DFT results

According to HSE06, LiAlS2 (R-3m) has a magnetic moment of 0.00 μB/atom. At the rev-vdW-DF2 level, 3R-WS2 (R3m) shows a shear modulus (Hill average) of 42.08 GPa, a Young's modulus (Hill average) of 102.1 GPa, an elastic constant C11 of 243.6 GPa, an elastic constant C12 of 54.92 GPa and an elastic constant C13 of 14.02 GPa. When WS2 (P63/mmc) is measured, the Young's modulus is 302.4 GPa (monolayer). According to rev-vdW-DF2, CdInS2Cl (P3m1) (spin-restricted) has a density of 4.71 g/cm³. At the r²SCAN+rVV10 level, Hf2BCl2 (R-3m) shows a mean plasma frequency within the layers of 4.90 eV. At the PBEsol level, wurtzite AlSb (P63mc) (remark: doubtful) shows a static dielectric constant of 13.0. In experiments on AlSb (F-43m), the static permittivity is 11 (300 K). According to r²SCAN+rVV10, Li3Pd4In4 (Pm) has a density of 7.90 g/cm³, a cohesive energy of 3.56 eV/atom and a states at Fermi level of 0.356 per eV per atom. According to r2SCAN, Cs2AlGaS4 (C2) (ε_biax = +2.4% in the (001) plane, all other strains zero) (remark: doubtful) has a hole mass (harmonic mean over directions) of 2.589 m_e. At the r²SCAN+rVV10 level, cesium auride oxide (Cs3AuO) (R3c) shows a formation energy of -0.80 eV/atom. At the PBE level, manganese selenide (MnSe) (Pm-3m) shows a density of 6.52 g/cm³, an energy above competing phases of 441 meV/atom, a cohesive energy of 3.26 eV/atom and a states at Fermi level of 0.62 per eV per atom. Measurements on MnSe (Fm-3m) find a cohesive energy of 680 kJ/mol, or 3.52 eV per atom (heats of formation). Measurements on MnSe (α, NaCl type, Fm-3m) find a density of 5.456 g/cm³ (X-ray lattice constant). At the r2SCAN level, RbNaFe2O4 (Pc) shows a volume of 15.4 Å³/atom. According to vdW-DF, NbRuN (P4/nmm) has a density of states within about 0.2 eV of the Fermi level of 0.693 states/eV per atom. According to r2SCAN, Fe(CN)2 (P42/mnm) has a theoretical least direct gap of 1.05 eV. According to r²SCAN+rVV10, AgH4BO4 (C2) has a magnetic moment of 0.00 μB/atom. According to r²SCAN+U, potassium fluoride (KF) (Fm-3m) has a density of 2.57 g/cm³. Experimentally, it has a density of 2.49 g/cm³ (293 K). At the r²SCAN+rVV10 level, NaAsTeO6 (P312) shows a bulk modulus of 80 GPa. According to r²SCAN, of the electrons alone, at long wavelengths, CaPbPoTe (P4/mmm) has a birefringence of 0.756 and a refractive index of 4.093. At the optB86b-vdW level, HgSn2ZnO4 (P4/nmm) shows a density of states within about 0.4 eV of the Fermi level of 0.211 states/eV per atom. According to r²SCAN+rVV10, KFeTaN3 (Cc) has a density of 5.88 g/cm³, an energy above competing phases of 85 meV/atom and a cohesive energy of 5.50 eV/atom. According to r2SCAN, KLiOs2O6 (P63/mmc) has a magnetic moment of 0.00 μB/atom. According to r2SCAN, Ra2GaSbO6 (Fm-3m) has a volume of 13.7 Å³/atom. According to PBE, CaRhP (Pnma) has a density of 5.45 g/cm³, an energy above competing phases of 20 meV/atom, a cohesive energy of 4.67 eV/atom and a states at Fermi level of 0.48 per eV per atom. At the r2SCAN level, Ti2ZnC (P63/mmc) shows a formation energy of -0.62 eV/atom. According to PET-OMAD-S (machine-learned potential), cubic Laves phase LaIr2 has a volume of 18.7 Å³/atom. Experimentally, it has a volume of 18.92 Å³/atom (diffraction). At the r2SCAN level, RbXeF3 (P63/mmc) shows a density of 3.51 g/cm³, an energy above competing phases of 181 meV/atom and a cohesive energy of 2.07 eV/atom. According to RPBE, HfMo2 (Fd-3m) has a density of states within about 0.2 eV of the Fermi level of 0.537 states/eV per atom. At the HSE06 level, spinel Y2ZnSe4 shows a theoretical least direct gap of 1.08 eV. According to PET-OMAD-S (machine-learned potential), Cs2HF (P4/mmm) has a bulk modulus of 18 GPa. At the rev-vdW-DF2 level, a two-dimensional crystal of ferric chloride (FeCl3) (P312) (layer number N = 1) shows a cleavage energy of 0.21 J/m2. According to r²SCAN+D4, nitrogen dioxide (NO2) (Im-3) has a density of 1.44 g/cm³ and an energy above competing phases of 34 meV/atom. When NO2 (solid, Im-3) is measured, the density is 1.979 g/cm³ (78 K). According to PBE+D3(BJ), a two-dimensional crystal of platinum disulfide (PtS2) (P-3m1) (layer number N = 1) has a cleavage energy of 0.58 J/m2. According to r2SCAN, CdGe2O5 (P-1) has a theoretical band gap of 2.45 eV. According to r2SCAN, CsCl-type RuSi (Pm-3m) has an electron-phonon coupling constant λ of 0.158 and an electrons' mean free path at 300 K of 41.92 nm.